Computed values

HSE06 gives the (10-10) surface of Mg3La3Ir2Au (P-62m) (13.1 Å film) a calculated band gap Eg of 0.00 eV.

r2SCAN gives AlPt2Sr2 (C2/c, No. 15) a calculated band gap Eg of 0.00 eV.

HSE06 gives SnCuU (P6_3/mmc, No. 194) a calculated band gap Eg of 0.00 eV. Measurements on SnCuU (P63/mmc) find a band gap of 0 eV (CaIn2 type, a metal, no gap).

HSE06 predicts that TiUCsSe5 (Pmma, No. 51) has a calculated band gap Eg of 0.00 eV.

LDA predicts that VTa2N3 (Amm2, No. 38) has a calculated band gap Eg of 0.00 eV.

HSE06 gives leiteite ZnAs2O4 a calculated band gap Eg of 4.84 eV.

HSE12s gives Cu2Rh5 (Immm, No. 71) a calculated band gap Eg of 0.00 eV.

GW (G0W0@r2SCAN) predicts that Mg2BaSe3 (Immm, No. 71) has a calculated band gap Eg of 3.23 eV.

r2SCAN gives W2LuCsO8 (P2/c, No. 13) a calculated band gap Eg of 3.85 eV.

HSE06 gives MoN (P6_3/mmc, No. 194) (under +4.5% shear between [0001] and [11-20]) a calculated band gap Eg of 0.00 eV. In the lab, unstrained MoN (P63mc) shows a band gap of 0 eV (a metal, no gap).

HSEsol+SOC predicts that ZrScP2 (R-3m, No. 166) has a calculated band gap Eg of 0.00 eV.

r2SCAN gives LaSc5Ru6 (Immm) a calculated band gap Eg of 0.00 eV.

r2SCAN predicts that Hf2Ce2O5Se2 (I4/mmm, No. 139) has a calculated band gap Eg of 0.53 eV.

PBEsol gives Cu2Pt (P-3m1, No. 164) a calculated band gap Eg of 0.00 eV.

HSE06 predicts that Zr4CSe5 (C2/m, No. 12) has a calculated band gap Eg of 0.00 eV.

HSE06 gives MgCdS2 (I-42d) a calculated band gap Eg of 3.25 eV.